According to r²SCAN, Na10 Sn12 Sr1 (#217) has a phonon cutoff frequency of 171 1/cm, a mean vibrational frequency of 105 1/cm, an equivalent Debye temperature for the first phonon frequency moment of 202 K, a widest phononic band gap of 0 1/cm, a zero-point energy (ZPE) of 19.6 meV per atom and a constant-volume specific heat capacity at 298 K of 0.321 kJ/(kg K).
According to r²SCAN, Ho1 P1 S1 (#62) has a phonon cutoff frequency of 422 1/cm, a mean vibrational frequency of 214 1/cm, an equivalent Debye temperature for the first phonon frequency moment of 411 K, a widest phononic band gap of 36 1/cm, a zero-point energy (ZPE) of 39.8 meV per atom and a constant-volume specific heat capacity at 298 K of 0.296 kJ/(kg K).
According to r²SCAN, Al1 Ge1 La1 (#109) (remark: may be too low, without LO-TO splitting) has a phonon cutoff frequency of 353 1/cm.
According to r²SCAN, As1 Fe1 Ti1 (#189) has a phonon cutoff frequency of 339 1/cm, a mean vibrational frequency of 211 1/cm, an equivalent Debye temperature for the first phonon frequency moment of 404 K, a widest phononic band gap of 0 1/cm, a zero-point energy (ZPE) of 39.2 meV per atom and a constant-volume specific heat capacity at 298 K of 0.382 kJ/(kg K).
According to r²SCAN, half-Heusler MgPtSb (F-43m) has a phonon cutoff frequency of 254 1/cm, a mean vibrational frequency of 152 1/cm, an equivalent Debye temperature for the first phonon frequency moment of 292 K, a widest phononic band gap of 82 1/cm, a zero-point energy (ZPE) of 28.3 meV per atom and a constant-volume specific heat capacity at 298 K of 0.208 kJ/(kg K).
At the r²SCAN level, BaCr2As2 (I4/mmm) shows a phonon cutoff frequency of 258 1/cm, a mean vibrational frequency of 150 1/cm, an equivalent Debye temperature for the first phonon frequency moment of 288 K, a widest phononic band gap of 7 1/cm, a zero-point energy (ZPE) of 27.9 meV per atom and a constant-volume specific heat capacity at 298 K of 0.303 kJ/(kg K). When it is measured, the Debye temperature is 268 K (ThCr2Si2 type tetragonal, calorimetric, specific heat).
At the r2SCAN+rVV10 level, Rb2SeCl6 (Fm-3m) shows a phonon cutoff frequency of 323 1/cm, a highest zone-centre LO frequency of 321 1/cm, a mean vibrational frequency of 135 1/cm, an equivalent Debye temperature for the first phonon frequency moment of 260 K, a widest phononic band gap of 73 1/cm and a zero-point energy (ZPE) of 25.2 meV per atom.
At the r2SCAN+U level, tetragonal perovskite KMnF$_3$ (#140) shows a phonon cutoff frequency of 507 1/cm, a mean vibrational frequency of 203 1/cm, an equivalent Debye temperature for the first phonon frequency moment of 390 K, a widest phononic band gap of 30 1/cm, a zero-point energy (ZPE) of 37.8 meV per atom and a constant-volume specific heat capacity at 298 K of 0.748 kJ/(kg K). When KMnF3 (Pm-3m) is measured, the Debye temperature is 418 K (295 K, from elastic constants).
According to r2SCAN+rVV10, Ba2NCl (R-3m) has a phonon cutoff frequency of 421 1/cm, a highest zone-centre LO frequency of 421 1/cm, a mean vibrational frequency of 137 1/cm, an equivalent Debye temperature for the first phonon frequency moment of 262 K, a widest phononic band gap of 0 1/cm and a zero-point energy (ZPE) of 25.4 meV per atom.
According to r²SCAN, Zr2SnC MAX phase (P63/mmc) has a phonon cutoff frequency of 565 1/cm, a mean vibrational frequency of 256 1/cm, an equivalent Debye temperature for the first phonon frequency moment of 490 K, a widest phononic band gap of 237 1/cm, a zero-point energy (ZPE) of 47.5 meV per atom and a constant-volume specific heat capacity at 298 K of 0.273 kJ/(kg K).
At the r2SCAN+rVV10 level, Ag2 Mg1 P2 S6 (#15) shows a phonon cutoff frequency of 586 1/cm, a highest zone-centre LO frequency of 585 1/cm, a mean vibrational frequency of 248 1/cm, an equivalent Debye temperature for the first phonon frequency moment of 476 K, a widest phononic band gap of 91 1/cm and a zero-point energy (ZPE) of 46.1 meV per atom.
At the r²SCAN level, Y3In5O12 (Ia-3d) shows a phonon cutoff frequency of 686 1/cm, a mean vibrational frequency of 313 1/cm, an equivalent Debye temperature for the first phonon frequency moment of 600 K, a widest phononic band gap of 29 1/cm, a zero-point energy (ZPE) of 58.1 meV per atom and a constant-volume specific heat capacity at 298 K of 0.389 kJ/(kg K).
At the r2SCAN+rVV10 level, Gd1 Ge1 K1 S4 (#4) shows a phonon cutoff frequency of 445 1/cm, a highest zone-centre LO frequency of 443 1/cm, a mean vibrational frequency of 194 1/cm, an equivalent Debye temperature for the first phonon frequency moment of 372 K, a widest phononic band gap of 90 1/cm and a zero-point energy (ZPE) of 36.0 meV per atom.
According to r²SCAN, orthorhombic MnFeP (#62) (remark: may be too low, without LO-TO splitting) has a phonon cutoff frequency of 443 1/cm.
According to r²SCAN, Mn1 Rh2 Se2 Te2 (#12) (remark: may be too low, without LO-TO splitting) has a phonon cutoff frequency of 220 1/cm.
According to r²SCAN, Zn2MnPd2O8 (C2/m) has a phonon cutoff frequency of 695 1/cm, a highest zone-centre LO frequency of 689 1/cm, a mean vibrational frequency of 384 1/cm, an equivalent Debye temperature for the first phonon frequency moment of 736 K, a widest phononic band gap of 16 1/cm and a zero-point energy (ZPE) of 71.4 meV per atom.
At the r2SCAN+rVV10 level, H1 P1 Ra1 (#160) shows a phonon cutoff frequency of 2210 1/cm, a highest zone-centre LO frequency of 2209 1/cm, a mean vibrational frequency of 426 1/cm, an equivalent Debye temperature for the first phonon frequency moment of 818 K, a widest phononic band gap of 1678 1/cm and a zero-point energy (ZPE) of 79.3 meV per atom.
According to r²SCAN, LaMoN3 (R3c) has a phonon cutoff frequency of 942 1/cm, a mean vibrational frequency of 354 1/cm, an equivalent Debye temperature for the first phonon frequency moment of 680 K, a widest phononic band gap of 91 1/cm, a zero-point energy (ZPE) of 65.9 meV per atom and a constant-volume specific heat capacity at 298 K of 0.345 kJ/(kg K).
At the r²SCAN level, ordered In$_{0.5}$Al$_{0.5}$O (#166) (remark: may be too low, without LO-TO splitting) shows a phonon cutoff frequency of 798 1/cm.
According to r²SCAN, NaNO2 (Imm2) has a phonon cutoff frequency of 1385 1/cm, a highest zone-centre LO frequency of 1385 1/cm, a mean vibrational frequency of 417 1/cm, an equivalent Debye temperature for the first phonon frequency moment of 799 K, a widest phononic band gap of 543 1/cm and a zero-point energy (ZPE) of 77.5 meV per atom. Experiment gives it a Debye temperature of 302 K (single crystal, calorimetric, specific heat below about 4 K).
At the r2SCAN+U level, Ca1 Mo1 O6 Sc2 (#1) shows a phonon cutoff frequency of 706 1/cm, a highest zone-centre LO frequency of 705 1/cm, a mean vibrational frequency of 355 1/cm, an equivalent Debye temperature for the first phonon frequency moment of 681 K, a widest phononic band gap of 21 1/cm and a zero-point energy (ZPE) of 66.0 meV per atom.
At the r²SCAN level, skutterudite LaRu$_4$P$_{12}$ shows a phonon cutoff frequency of 469 1/cm, a mean vibrational frequency of 286 1/cm, an equivalent Debye temperature for the first phonon frequency moment of 549 K, a widest phononic band gap of 17 1/cm, a zero-point energy (ZPE) of 53.2 meV per atom and a constant-volume specific heat capacity at 298 K of 0.391 kJ/(kg K). In experiments on it, the Debye temperature is 603 K (from the low-temperature heat capacity, on a polycrystal).
At the r2SCAN+U level, Ge2 Mn1 O6 Sr1 (#15) shows a phonon cutoff frequency of 878 1/cm, a highest zone-centre LO frequency of 854 1/cm, a mean vibrational frequency of 360 1/cm, an equivalent Debye temperature for the first phonon frequency moment of 691 K, a widest phononic band gap of 157 1/cm and a zero-point energy (ZPE) of 67.0 meV per atom.
According to r2SCAN+rVV10, Bi1 Si1 Te3 (#148) has a phonon cutoff frequency of 496 1/cm, a mean vibrational frequency of 136 1/cm, an equivalent Debye temperature for the first phonon frequency moment of 261 K, a widest phononic band gap of 139 1/cm, a zero-point energy (ZPE) of 25.3 meV per atom and a constant-volume specific heat capacity at 298 K of 0.190 kJ/(kg K).